Simulation summary

In2GaBSb2As2 (space group Pmm2) / r2SCAN meta-GGA / lowest optical-branch frequency at the BZ center (negative for an imaginary mode): 42.38 cm⁻¹
Re$_3$Ru$_5$ (space group P$\bar{6}$m2, hexagonal) / PET-OMAD-S (machine-learned potential) / lowest optical-branch frequency at the BZ center (negative for an imaginary mode): 55.00 cm⁻¹
Cs$_2$F$_6$NaZn (space group Fm$\bar{3}$m, cubic) / HSE06 hybrid DFT / lowest optical-branch frequency at the BZ center (negative for an imaginary mode): -243.9 cm⁻¹
Cu$_4$GeHg$_2$S$_8$Si (space group Amm2, orthorhombic) / SevenNet-l3i5 (machine-learned potential) / lowest optical-branch frequency at the BZ center (negative for an imaginary mode): 38.04 cm⁻¹
zinc-blende BeSe (space group F-43m), +1% biaxial strain in the (001) plane, other dimensions held / r2SCAN meta-GGA / lowest optical-branch frequency at the BZ center (negative for an imaginary mode): 481.4 cm⁻¹ / mean high-frequency relative permittivity: 5.548 / long-wavelength index of refraction (isotropic average): 2.355 / refractive index difference n$_e$ − n$_o$: -0.008; vs lab value: unstrained BeSe (F-43m): electronic permittivity = 6.1
Ga$_2$GeO$_4$ (space group Ama2, orthorhombic), +1% (010) biaxial strain / DFT (PBEsol) / lowest optical-branch frequency at the BZ center (negative for an imaginary mode): 37.73 cm⁻¹ / mean high-frequency relative permittivity: 3.909 / long-wavelength index of refraction (isotropic average): 1.977
HgLi$_2$SeSnTe$_3$ (space group Cm, monoclinic) / MACE-MPA-0 (machine-learned potential) / lowest optical-branch frequency at the BZ center (negative for an imaginary mode): 29.24 cm⁻¹
Ga3Al3TeSe2S3 (space group P31m), +1% biaxial strain in the (0001) plane / PET-OMat-S+D3(BJ) (machine-learned potential) / lowest optical-branch frequency at the BZ center (negative for an imaginary mode): 63.08 cm⁻¹
YbPdAu4 (space group F-43m) / DFT (PBEsol) / lowest optical-branch frequency at the BZ center (negative for an imaginary mode): 26.92 cm⁻¹
MgSe$_2$Sn (space group P6$_3$mc, hexagonal), +1.6% uniaxial strain parallel to [1$\bar{1}$00] / r2SCAN+rVV10 / lowest optical-branch frequency at the BZ center (negative for an imaginary mode): 21.51 cm⁻¹
Al$_4$CuInO$_8$ (space group R3m, rhombohedral) / SevenNet-0 (machine-learned potential) / lowest optical-branch frequency at the BZ center (negative for an imaginary mode): 92.50 cm⁻¹
CdCu$_2$SSe$_3$Si (space group Cm, monoclinic), -0.8% uniaxial strain parallel to [100] / PET-MAD-S 1.6+D3(BJ) (machine-learned potential) / lowest optical-branch frequency at the BZ center (negative for an imaginary mode): 41.52 cm⁻¹
Ti6PdPt (space group Pm-3), +0.75% biaxial strain in the (110) plane / r2SCAN meta-GGA / lowest optical-branch frequency at the BZ center (negative for an imaginary mode): 121.9 cm⁻¹
AgCo$_2$Zr$_2$ (space group Immm, orthorhombic), using the Zr$_2$Co$_2$Cu cell parameters / DFT (PBEsol) / lowest optical-branch frequency at the BZ center (negative for an imaginary mode): 117.2 cm⁻¹
KRbLaYTe4 (space group P2/m) / PET-OMat-S (machine-learned potential) / lowest optical-branch frequency at the BZ center (negative for an imaginary mode): 43.48 cm⁻¹
Ni$_5$V (space group C2/m, monoclinic), +1.5% axial strain along [001] at fixed cross-section / MEAM (force field) / lowest optical-branch frequency at the BZ center (negative for an imaginary mode): 156.9 cm⁻¹
Cr$_3$N (space group P6$_3$22, hexagonal) / DFT (PBEsol) / lowest optical-branch frequency at the BZ center (negative for an imaginary mode): 150.2 cm⁻¹
P$_2$TaV (space group P$\bar{3}$m1, trigonal), using the VWP$_2$ cell parameters / r2SCAN meta-GGA / lowest optical-branch frequency at the BZ center (negative for an imaginary mode): 214.9 cm⁻¹ / ρ$_{ph}$(300 K) in the ab plane: 25.81 micro-ohm cm / c-axis resistivity due to electron-phonon scattering at room temperature: 26.84 micro-ohm cm / electron-phonon coupling constant λ: 0.285 / average distance an electron travels between collisions at room temperature: 6.643 nm
ferruccite (sodium fluoborate) (space group Cmcm, orthorhombic), external pressure of 4.5 GPa / r2SCAN meta-GGA / lowest optical-branch frequency at the BZ center (negative for an imaginary mode): 30.47 cm⁻¹
Ag$_2$Ga$_2$Sc (space group I4/mmm, tetragonal), using the YAg$_2$Ga$_2$ cell parameters / HSE06 hybrid DFT / lowest optical-branch frequency at the BZ center (negative for an imaginary mode): 58.60 cm⁻¹
Sc3W2Se (space group Immm) / PET-OMAD-S (machine-learned potential) / lowest optical-branch frequency at the BZ center (negative for an imaginary mode): -120.5 cm⁻¹
Al$_2$Hf$_3$W (space group P$\bar{3}$m1, trigonal) / DFT (PBEsol) / lowest optical-branch frequency at the BZ center (negative for an imaginary mode): 88.97 cm⁻¹
CdPb$_4$S$_3$Se$_2$ (space group R3m, rhombohedral) / DFT (PBEsol) / lowest optical-branch frequency at the BZ center (negative for an imaginary mode): 34.95 cm⁻¹
Cu2GeS2Se (space group Imm2), -0.5% biaxial strain in the (001) plane / DFT (PBEsol) / lowest optical-branch frequency at the BZ center (negative for an imaginary mode): 67.66 cm⁻¹
MgBiSbF12 (space group P1), +1.5% biaxial strain in the (001) plane / rVV10 / lowest optical-branch frequency at the BZ center (negative for an imaginary mode): 68.58 cm⁻¹
C$_4$HfNb$_3$ (space group Pm$\bar{3}$m, cubic) / HSE06 hybrid DFT / lowest optical-branch frequency at the BZ center (negative for an imaginary mode): 192.0 cm⁻¹
I$_2$KTl (space group R3m, rhombohedral), +4.5% uniaxial strain parallel to [11$\bar{2}$0] / HSE06 hybrid DFT / lowest optical-branch frequency at the BZ center (negative for an imaginary mode): 32.12 cm⁻¹
AgAu$_3$Cu$_2$ (space group P4/mmm, tetragonal) / EAM (force field) / lowest optical-branch frequency at the BZ center (negative for an imaginary mode): 49.32 cm⁻¹
NiSiTa (space group P$\bar{6}$2m, hexagonal) / MACE-MPA-0 (machine-learned potential) / lowest optical-branch frequency at the BZ center (negative for an imaginary mode): 91.93 cm⁻¹
AlCuHfNi (space group F$\bar{4}$3m, cubic) / SevenNet-l3i5 (machine-learned potential) / lowest optical-branch frequency at the BZ center (negative for an imaginary mode): 94.51 cm⁻¹
AlAuMg$_2$Te$_4$ (space group I$\bar{4}$2m, tetragonal), external pressure of 1.5 GPa / DFT (PBEsol) / lowest optical-branch frequency at the BZ center (negative for an imaginary mode): 21.59 cm⁻¹
AlAs$_3$Ga$_4$P$_2$ (space group R3m, rhombohedral) / SevenNet-l3i5 (machine-learned potential) / lowest optical-branch frequency at the BZ center (negative for an imaginary mode): 43.68 cm⁻¹